Laboratory data

Researchers measured Mg2VO4 (alloy, Fd-3m, Z = 8) and found that its volume of the conventional unit cell is 590 Å³.
When NiVSb (half-Heusler, F-43m, Z = 4) is measured, the volume of the conventional unit cell is 193 Å³.
Researchers measured BaAgSb (P63/mmc, Z = 2, diffraction) and found that its volume of the conventional unit cell is 186 Å³.
When RbBi3S5 (Pnnm, 36 atoms per cell, diffraction) is measured, the volume of the conventional unit cell is 992 Å³.
Researchers measured Pb2SnO4 (orthorhombic ambient phase, Pbam, 28 atoms per cell, single crystal, single-crystal X-ray diffraction) and found that its volume of the conventional unit cell is 480 Å³.
When PuGe2 (ThSi2 type, I41/amd, 12 atoms per cell) is measured, the volume of the conventional unit cell is 232 Å³.
Researchers measured K2CuF4 (K2MgF4 type, I4/mmm, Z = 2) and found that its volume of the conventional unit cell is 220 Å³.
When GaAsO4 (P3121, 18 atoms per cell, experimental value quoted from Cambon et al.) is measured, the volume of the conventional unit cell is 246 Å³.
When Fe4N (γ', Pm-3m, Z = 1, N-rich limit of homogeneity range) is measured, the volume of the conventional unit cell is 55 Å³.
Researchers measured Ag3AsO4 (H2_1, P-43n, 16 atoms per cell, 380 K, diffraction) and found that its volume of the conventional unit cell is 232 Å³.
When Gd3Co4Ge13 (Y3Co4Ge13 type, Pm-3n, 40 atoms per cell) is measured, the volume of the conventional unit cell is 679 Å³.
Researchers measured RbB5O8 (Pbca, Z = 8, diffraction) and found that its volume of the conventional unit cell is 1330 Å³.
Researchers measured Zn4B6O13 (I-43m, 46 atoms per cell, 120 K, diffraction) and found that its volume of the conventional unit cell is 417 Å³.
Researchers measured Ni4B3 (C2/c, 28 atoms per cell, diffraction) and found that its volume of the conventional unit cell is 239 Å³.
When BPd3 (Pnma, Z = 4, diffraction) is measured, the volume of the conventional unit cell is 200 Å³.
Researchers measured Ce2O3 (La2O3 type, P-3m1, 5 atoms per cell) and found that its volume of the conventional unit cell is 79 Å³.
Researchers measured KCuF3 (tetragonal perovskite, I4/mcm, 20 atoms per cell, 295 K) and found that its volume of the conventional unit cell is 269 Å³.
When CaTa4O11 (P6322, 32 atoms per cell, X-ray diffraction) is measured, the volume of the conventional unit cell is 411 Å³.
Researchers measured GdAuMg (P-62m, Z = 3) and found that its volume of the conventional unit cell is 204 Å³.
Researchers measured Cd7P4H2Se2O22 (P21/c, 74 atoms per cell, 293 K, diffraction) and found that its volume of the conventional unit cell is 962 Å³.
When MgO (Fm-3m, Z = 4, powder, X-ray diffraction) is measured, the volume of the conventional unit cell is 75 Å³.
When BaZnSO (Cmcm, 16 atoms per cell, 240 K, diffraction) is measured, the volume of the conventional unit cell is 312 Å³.
Researchers measured C10H8CdI2N2 (Cmmm, Z = 2, 120 K, diffraction) and found that its volume of the conventional unit cell is 641 Å³.
When ZnO (wurtzite, P63mc, Z = 2) is measured, the volume of the conventional unit cell is 47 Å³.